{"compound": "a-SiTe4", "method": "r2SCAN with HSE06's shift", "remark": "a learned potential made the glass", "real part of the refractive index at 1550 nm": 3.607}
{"compound": "Mo9O26", "space_group": "P2/c", "system": "(001) surface plane, outermost layer O, subsurface O and MoO and, on the other side, outermost layer O, subsurface MoO and O", "method": "DFT (r2SCAN)", "mean specific surface energy [J/m^2]": 0.94, "mean direction-averaged surface stress (tensile positive) [N/m]": 0.0}
{"compound": "LaAl11", "space_group": "I41/amd", "method": "DFT (r2SCAN)", "stiffness matrix element C11 [GPa]": 123, "stiffness matrix element C12 [GPa]": 67.4, "stiffness matrix element C13 [GPa]": 59.8, "stiffness matrix element C33 [GPa]": 114, "stiffness matrix element C44 [GPa]": 26.0, "stiffness matrix element C66 [GPa]": 33.9}
{"compound": "Al5IrY", "space_group": "P4/mmm", "method": "PBEsol with spin–orbit coupling", "dimensionless electron–phonon coupling (EPC) strength λ": 0.25, "percentage of the electron-phonon coupling constant λ from the three lowest branches [%]": 26, "superconducting Tc [K]": 0.00, "superconducting Tc from anisotropic theory [K]": 0.00, "electronic specific heat coefficient γ including electron-phonon enhancement [mJ/(K² mol of formula units)]": 5.2, "sum of the spin-up and spin-down DOS at the Fermi energy [per eV per atom]": 0.25}
{"compound": "yttrium niobate (YNbO4)", "space_group": "P2/c", "method": "DFT-LDA", "direction-averaged hole mass mh (harmonic mean) [m_0]": 1.726}
{"compound": "Rh2MgCaGe2", "space_group": "P-3m1", "method": "DFT (r2SCAN)", "NN Rh–Ge separation [angstrom]": 2.50, "NN Mg–Rh separation [angstrom]": 2.64, "NN Ca–Ge separation [angstrom]": 3.12}
{"compound": "manganese(III) fluoride (MnF3)", "space_group": "P321", "method": "r2SCAN+U", "mean atomic volume [Å³ per atom]": 11.8, "experiment": "MnF3 (C2/c): volume = 12.55 Å³/atom (diffraction)"}
{"compound": "AgLaSrS3", "space_group": "P21/m", "method": "r2SCAN+rVV10", "average on-site harmonic force constant for silver [N/m]": 57, "average on-site harmonic force constant for strontium [N/m]": 70, "average on-site harmonic force constant for lanthanum [N/m]": 123, "average on-site harmonic force constant for sulfur [N/m]": 91}